DFT results

Crystal; Symmetry; Case; experiment; Theory; Remark; Result
Fm-3m Cu(111) on I-42d AgGaS2(110), fit 4; -; -; -; r2SCAN+rVV10; -; "shortest interfacial contact distance 2.27 Å; interface dipole Δ -0.000470 eV"
CuTmAs2; P4/nmm; (1 0 2) surface plane, terminated by CuAs over Tm; -; r2SCAN meta-GGA; -; "outward relaxation of surface As atoms relative to the slab center 0.04 Å; outward relaxation of surface Cu atoms relative to the slab center -0.35 Å"
RhBiBr6; C2; two-dimensional (2D) nanosheet, thickness 1 layer; -; HSE06+BSE; -; "binding energy of the first direct exciton 2.209 eV; optical gap (lowest bright exciton) 1.957 eV"
YNiRuP2; I-4m2; -; -; r2SCAN meta-GGA; -; "zz component of the Ru electric-field-gradient tensor in its principal axis system -2.51 ×10²¹ V/m²; asymmetry parameter of the electric field gradient at Ru 0.00; Ru quadrupolar coupling magnitude 27.9 MHz; highest Ru NQR frequency 8.36 MHz; zz component of the P electric-field-gradient tensor in its principal axis system 4.95 ×10²¹ V/m²; asymmetry parameter of the electric field gradient at P 0.41"
CdGeAsP; I2_12_12_1; H_i, at the allowed chemical potentials that minimize its formation energy; -; r2SCAN with HSE06 band edges; -; defect formation enthalpy with the Fermi energy at midgap 1.21 eV
cubic PdSe2; -; -; PdSe2 (orthorhombic puckered pentagonal layered, Pbca): highest zone-centre phonon = 271.5 cm⁻¹ (300 K, Raman); r2SCAN meta-GGA; without LO-TO splitting; maximum zone-center phonon frequency (no LO-TO splitting) 229 cm^-1
MnC4N6; P4_2/mnm; -; MnC4N6 (Pnnm): volume = 15.41 Å³/atom (diffraction); r2SCAN meta-GGA; -; volume per atom 16.6 Å3/atom
RuGdB2; Pnma; -; -; r2SCAN meta-GGA; -; calculated band gap 0.00 eV
monoclinic W2YbKO8; -; -; -; r2SCAN meta-GGA; -; "band-gap shift per unit pressure 19.6 meV/GPa; calculated volumetric deformation potential of the energy gap -1.99 eV; calculated derivative of the smallest direct gap with respect to ln V -2.11 eV; hydrostatic bulk modulus 102 GPa"
Pnma LaLuO3(100) on R-3 CaSnO3(10-14); -; -; -; r2SCAN+rVV10; -; "interfacial work of separation 2.08 J/m2; shortest interfacial contact distance 2.07 Å; interface dipole Δ -0.653 eV"
Cmcm ScSi(010) on I-42d ZnGeAs2(110); -; -; -; r2SCAN+rVV10; this method failed a lab check: work of separation; interfacial work of separation 1.55 J/m2
NpPdSrSe3; P2_1/m; -; -; r2SCAN+rVV10; -; "4d-projected local density of states at the Fermi level per eV per strontium atom 0.024; 4d-projected local density of states at the Fermi level per eV per palladium atom 0.28; 6d-projected local density of states at the Fermi level per eV per neptunium atom 0.042; 5f-projected local density of states at the Fermi level per eV per neptunium atom 0.32; 4p-projected local density of states at the Fermi level per eV per selenium atom 0.085"